Calculated properties

Calculations on La2Ni2O5 (space group C2/c) with r2SCAN yield a largest atomic magnetic moment of 1.52 μ_B, a Js of 0.00 T and an energy gain of the FM state over the most stable alternative spin configuration of -39 meV per magnetic atom.

With r2SCAN, we obtain for RuTiGe (space group P4/nmm) an average volume per atom of 16 Å³/atom.

Measurements on HgGa2S4 (I-4) find a bulk modulus of 48.1 GPa (defect chalcopyrite, powder, high-pressure experiment). Calculations on defect chalcopyrite mercury thiogallate (space group I-4) with PBEsol yield a compression modulus of 41 GPa.

With optB88-vdW, we obtain for tungsten mononitride (space group P6_3/mmc) a theoretical band gap of 0.0 eV.

With r2SCAN, we obtain for CaPt5Sb (space group R-3m) a theoretical band gap of 0.0 eV.

Calculations on Ti4Al2CN (space group P-3m1) with LDA yield a formation enthalpy of -1.1 eV per atom.

In the lab, SrGaSiH (P3m1) shows a volume of 19.00 Å³/atom (diffraction). Calculations on SrGaSiH (space group P3m1) with PBEsol yield an average volume per atom of 18 Å³/atom.

Calculations on zirconium phosphite (space group P-3m1) with r2SCAN yield a mass density of 2.89 g/cc, an energy relative to competing phases of -25 meV/atom and an E_coh per atom of 5.42 eV per atom.

Calculations on CdTlO2Cl (space group Pmmn) with rev-vdW-DF2 yield a formation enthalpy of -0.9 eV per atom.

Calculations on magnesium indium selenide (space group C2/m) with r2SCAN+rVV10 yield a mass density of 4.94 g/cc, an energy relative to competing phases of -12 meV/atom and an E_coh per atom of 3.47 eV per atom.

Calculations on K2NiF4-type NiLa2O4 (double counting: following, kelvin: 600) with PBEsol+DMFT at 600 K yield a share of the density of states projected onto magnetic ions at the poorer gap edge in dynamical mean-field theory (0 if there is no gap or a wide band sets it) of 0.0 %.

Experimentally, unstrained BaSe (NaCl type, Fm-3m) has a smallest direct gap of 3.66 eV (single crystal, 2 K, direct gap at X point). With GW (G₀W₀@PBE), we obtain for NaCl-type barium selenide (uniaxial [110] strain of -1.5%) a theoretical Eg^dir of 3.257 eV.